Computed values

We ran MACE-MPA-0 (machine-learned potential) on Zr₃Ti₃Ge₂Sb [P6̄2m, no. 189] and found that its atomic volume is 18.8 Å³ per atom.

When Ti2SnRu3O12 [I41md] is calculated with r²SCAN+U, the atomic volume is 10.8 Å³ per atom.

We ran r²SCAN on τ-Co₂₀Al₃B₆ and found that its atomic volume is 9.7 Å³ per atom.

We ran GGA-PBEsol on barium metaniobate (BaNb₂O₆) [Pmma, no. 51] (+2.4% biaxial strain in the (001) plane) and found that its atomic volume is 14.4 Å³ per atom. Experimentally, unstrained BaNb2O6 (P21/c) has a volume of 13.86 Å³/atom (diffraction).

When the magnesium lanthanum lutetium oxide Mg₂La₃LuO₈ [Amm2, no. 38] is calculated with MACE-MPA-0 (machine-learned potential), the atomic volume is 13.3 Å³ per atom.

We ran LDA on the Ca-Ga-Sn compound Ca₅Ga₄Sn [P4/mmm, no. 123] and found that its atomic volume is 23.1 Å³ per atom.

When the tungsten manganese carbide W₆Mn₆C [Fd3̄m, no. 227] is calculated with r²SCAN, the atomic volume is 13.0 Å³ per atom.

When the strontium scandium gold oxide Sr₂ScAuO₆ [Fm3̄m, no. 225] is calculated with SevenNet-l3i5 (machine-learned potential), the atomic volume is 13.4 Å³ per atom.